Simulation summary

DFT-r2SCAN run on CaYAu2 [P4/mmm] finished: Y 4d PDOS per atom integrated over occupied states = 2.3, yttrium 4d band centre (filled states only, Fermi level at zero) = -2.40 eV, Au 5d PDOS per atom integrated over occupied states = 9.7, gold 5d band centre (filled states only, Fermi level at zero) = -4.85 eV
DFT-PBEsol run on CaAl2Si2-type BaCd2As2 [P-3m1], P = 0.5 GPa finished: computed lowest direct bandgap = 0.322 eV [measured: BaCd2As2 (P-3m1) at ambient pressure: band gap 0.73 eV (powder, photoluminescence)]
DFT-HSE06 run on diamond cubic Si [Fd-3m], P on Si's site next to interstitial Si (remark: P_Si–Si_i(-1) has rearranged away from the named sites; shallow levels aren't counted) finished: lowest stable net charge = -1 e
DFT-r2SCAN run on CoNiGe2 [Pmc2_1] finished: K0 = 149 GPa
DFT-r2SCAN run on HfNb4In [Cmmm] finished: modulus of rigidity (G) = 56.2 GPa, Young's modulus E = 148 GPa, Poisson's ratio (μ) = 0.32, density ρ = 9.43 g/cc, incompressibility K = 137 GPa, universal anisotropic index = 0.13
DFT-HSE06 run on ZrTiO4 [I41md], (110) surface, 7.1 Å film finished: computed lowest direct bandgap = 4.317 eV [measured: bulk ZrTiO4 (alloy, Pbcn): band gap 3.65 eV (diffuse reflectance at room temperature)]
DFT (LDA) run on ordered Cu2CdSi0.5Ge0.5Se2Te2 [P1] (remark: doubtful: it includes the strain energy of another functional's geometry) finished: formation energy from the elements = -0.12 eV atom⁻¹
r2SCAN + spin-orbit coupling run on MnRhGeO6 [P42nm] finished: magneto-crystalline anisotropy energy density K_MCA = -0.25 MJ/m³, magnetocrystalline anisotropy energy = -0.14 meV per magnetic atom, spin contribution to the magnetization = 0.27 T
DFT-r2SCAN run on RbZnBP2O8 [P-1] finished: Vzz(Rb) = 3.07 ×10²¹ V/m², ηQ(Rb) = 0.49, abs(CQ) for Rb = 9.92 MHz, highest-frequency Rb NQR line = 5.16 MHz, Vzz(Zn) = -1.29 ×10²¹ V/m², ηQ(Zn) = 0.68
DFT (LDA) run on In2SiO [R-3m] finished: volume per atom = 18.5 Å3/atom
DFT (LDA) run on TiNbAl [Imm2] finished: D(E) averaged from about 0.2 eV below to about 0.2 eV above EF = 1.009 states/eV per atom, mean Fermi speed = 2.950 10⁵ m/s
r2SCAN, for the best-conducting or the mean polarisation run on Sc3TeSe3 [I4_132] finished: ħω_p of the lowest plasmon (most conductive polarisation or polarisation average) = 0.93 eV
DFT-r2SCAN run on CaRu2B2 [Fddd], treated as non-magnetic finished: volume per atom = 14.5 Å3/atom
PBEsol+DMFT run on Sc3RhCo2 [I4/mmm] finished: largest long-lived d-shell local moment in the paramagnetic state = 0.266 μB, largest instantaneous d-shell moment m_inst = 1.440 μB, ratio of the quasiparticle effective mass to the band mass = 1.464
DFT-r2SCAN run on CaPd3 [R-3m] finished: 400–700 nm absorption cross section per volume of a sphere in water in the small-particle limit = 21 μm²/μm³, 700–1350 nm absorption cross section per volume of a sphere in water in the small-particle limit = 4.8 μm²/μm³
DFT-r2SCAN run on FrRb2HgF6 [P2_1/c] finished: net magnetization = 0.00 μ_B/atom